DFT results

hexagonal CuTb3GeO7 (space group P63)
functional: DFT (r2SCAN)
mass per unit volume: 8.24 g/cm^3
energy relative to competing phases: 85 meV atom⁻¹

cubic FeMnAcBaO6 (space group F-43m)
functional: DFT (r2SCAN)
maximum local magnetic moment: 3.79 Bohr magnetons
magnetic polarization J: 0.76 T
min(E_non-FM) − EFM: 10 meV per magnetic atom

monoclinic Co3O5B (space group P2/m)
functional: r²SCAN+U
atomic volume: 9.4 Å³ per atom
observed: Co3O5B (Pbam): volume 9.17 Å³/atom (diffraction)

trigonal GaIn2N3 (space group P-3m1)
functional: DFT (PBEsol)
mass per unit volume: 8.249 g/cm^3
average nearest-neighbor distance: 2.231 Å
lattice parameter a: 3.184 Å
c-axis lattice parameter: 7.827 Å
avg. NN distance at the Ga site (6 neighbors): 2.175 Å

B2 AlNi (space group Pm-3m)
functional: PW91
N(E) within ~0.2 eV of EF: 0.407 states/eV per atom
Fermi-surface average of vF: 7.462 10⁵ m/s

tetragonal CuOsZr2(110) surface (space group P4/mmm), 9.2 Å slab
functional: DFT (PBE)
workfunction: 3.96 eV

Cu3Tl2Ga10 (space group I4/mmm)
functional: DFT (r2SCAN)
Allen-Dynes logarithmic average frequency ωln calculated with the r2SCAN functional: 8.4 meV
intrinsic London penetration depth calculated with r²SCAN: 37 nm
clean-limit coherence length (r2SCAN): 316 nm
Fermi-surface variation of the superconducting energy gap Δ calculated with r2SCAN: 45 %
r2SCAN-calculated λ × mean-squared phonon energy: 110 meV²

K2Bi2Ta2WO12 (space group R-3)
functional: hybrid DFT (HSE06)
calculated smallest direct gap: 3.69 eV

hexagonal Gd3Si5B (space group P-62m)
functional: DFT (PBE)
enthalpy of formation: -0.58 eV per atom

B2 AuLu (space group Pm-3m)
functional: DFT (PBEsol)
mass per unit volume: 14.67 g/cm^3
average nearest-neighbor distance: 3.012 Å
lattice parameter a: 3.478 Å
avg. NN distance at the Lu site (8 neighbors): 3.012 Å
observed: a = 3.495 Å (diffraction)

trigonal InAuPdSb (space group P3m1)
functional: DFT (PBEsol)
intrinsic resistivity at 300 K: 14.9 μΩ-cm

hexagonal Ru2WB5 (space group P-6m2)
functional: B3LYP
net magnetization: 0.00 μ_B/atom

orthorhombic Mo3Ti (space group Cmmm)
functional: DFT (r2SCAN)
lowest optical phonon frequency at Γ (imaginary shown as negative): 108.4 cm-1

NaNiBO3 (space group P213)
functional: r²SCAN+U
enthalpy of formation: -2.02 eV per atom

trigonal AlBP2 (space group P3m1), +0.5% equibiaxial strain in (11-20)
functional: HSE06@PBE
calculated direct gap Eg,dir: 2.063 eV

rock-salt HfN (space group Fm-3m), +2% equibiaxial strain in (001)
functional: SevenNet-0 (machine-learned potential)
atomic volume: 12.0 Å³ per atom
observed: unstrained HfN (Fm-3m): volume 11.53 Å³/atom (diffraction)

orthorhombic Mn3MgCsAs3 (space group Pma2)
functional: r²SCAN+rVV10
maximum local magnetic moment: 4.01 Bohr magnetons
magnetic polarization J: 0.00 T
min(E_non-FM) − EFM: -372 meV per magnetic atom

rhombohedral CuRuLiSi (space group R-3m)
functional: DFT (r2SCAN)
atomic volume: 11.7 Å³ per atom

cubic NbNa3Se4 (space group P-43m)
functional: DFT (PBE)
net magnetization: 0.00 μ_B/atom

tetragonal Au3Cs4F (space group I-4m2)
functional: hybrid DFT (HSE06)
calculated band-gap energy: 1.80 eV

tetragonal ZnNaSb (space group P4/nmm), at a pressure of 2 GPa
functional: PBE+SOC
N(E) within ~0.2 eV of EF: 0.085 states/eV per atom

TlSbO3 (space group Fd-3m)
functional: r²SCAN+rVV10
lowest optical phonon frequency ω_opt(Γ): -58 cm-1
highest Γ-point phonon frequency including LO–TO splitting: 764 cm-1

tetragonal Cu2CsSe2 (space group I4/mmm)
functional: DFT (PBE)
net magnetization: 0.00 μ_B/atom

Cs2AcIO6 (space group Fm-3m), temperature: 300
functional: self-consistent phonons (a learned potential corrected by r²SCAN, on DFT's structure as the potential relaxed it when warm)
SCPH lowest static phonon frequency of the superlattice at 300 K with an interatomic potential corrected to the r2SCAN level: 46 cm-1
static frequency of the softest cell-doubling mode at 300 K (SCPH, r2SCAN-corrected potential): 68 cm-1
static SCPH frequency of the lowest zone-center optical mode at 300 K using an r2SCAN-corrected MLIP: 97 cm-1
vibrational anharmonicity σ at 300 K calculated by SCPH with an r2SCAN-corrected machine-learning force field: 0.20
volume at 300 K from SCPH with an r2SCAN-corrected machine-learned potential: 17.42 Å³ per atom
SCPH lattice vibrational free energy at 300 K (r2SCAN-corrected machine-learned force field): 14.4 meV atom⁻¹